DFT results

| formula | symmetry | case | functional | average volume per atom [Å3/atom] | experiment |
|---|---|---|---|---|---|
| MnAl | Pm-3m | - | r2SCAN | 14 | - |
| trigonal Se | P3121 | -2% biaxial strain in the (10-10) plane | PET-OMat-S+D3(BJ) (machine-learned potential) | 25 | unstrained Se (P3121): volume 26.10 Å³/atom (diffraction) |
| hexagonal Co2LaSi | P63/mmc | - | r2SCAN | 19 | - |
| orthorhombic Ba2CuGe6Ni | Amm2 | - | HSE06 | 21 | - |
| trigonal Al4Co4GaGe | P-3m1 | (1,1) superlattice | SevenNet-l3i5 (machine-learned potential) | 14 | - |
| tetragonal Cu3Ga5Ru | I-4m2 | - | PET-OMat-S (machine-learned potential) | 16 | - |
| cubic Cr2Se4Zn | Fd-3m | - | r2SCAN | 21 | - |
| monoclinic AlN2Sc | C2/m | - | PBEsol | 11 | - |
| NaCl-type BaO | - | - | PET-MAD-S 1.6 (machine-learned potential) | 21 | - |
| chalcopyrite AgInS2 | - | - | HSE06 | 25 | volume 24.16 Å³/atom (diffraction) |
| orthorhombic Al12Ta3W | Immm | (001) plane strained biaxially by +3% | PBEsol | 16 | - |
| rhombohedral BeS5Zn4 | R3m | - | PBEsol | 18 | - |
| tetragonal RaTe2 | I4/mcm | - | r²SCAN+rVV10 | 41 | - |
| tetragonal Ir5Rh4 | I4/mmm | - | r2SCAN | 14 | - |
| monoclinic Cr2KSe4 | P2/m | - | r²SCAN+rVV10 | 25 | - |
| WNb4 | C2/m | - | HSE06 | 17 | - |
| trigonal Ag2As2BaCa | P-3m1 | (11-20) plane strained biaxially by +1% | PET-MAD-S 1.6 (machine-learned potential) | 25 | - |
| tetragonal AlCuHg2Se4 | I-4 | - | r2SCAN | 25 | - |
| Fe6CoNi | R-3m | - | r2SCAN | 12 | - |
| cubic AsBi3Ga4 | P-43m | - | r²SCAN+rVV10 | 29 | - |
| trigonal IrLaO6Sr | P-31c | - | r2SCAN | 16 | - |
| HfNbO4 | I41md | - | r2SCAN | 12 | - |
| cubic Mg4SSe3 | Pm-3m | - | r²SCAN+rVV10 | 20 | - |
| tetragonal NbNi2Rh | P4/mmm | - | SevenNet-l3i5 (machine-learned potential) | 13 | - |
| cubic AuCo7 | Fm-3m | - | HSE06 | 13 | - |
| hexagonal close-packed Y | - | - | RPBE | 34 | volume 33.79 Å³/atom (diffraction) |
| cubic O8Pb6Si | F-43m | - | r2SCAN | 20 | - |
| Pb3Er8Bi5Te24 | Cm | - | r²SCAN+rVV10 | 34 | - |
| cubic BaNi4Si12 | Im-3 | - | r2SCAN | 16 | - |
| rhombohedral Ba3O8Ta2 | R-3m | - | r²SCAN+D3(BJ)-ATM | 17 | - |
| Ba6PtP2 | C2/m | - | r²SCAN+rVV10 | 48 | - |
| tetragonal CoGe3Lu | I4mm | - | HISS | 17 | - |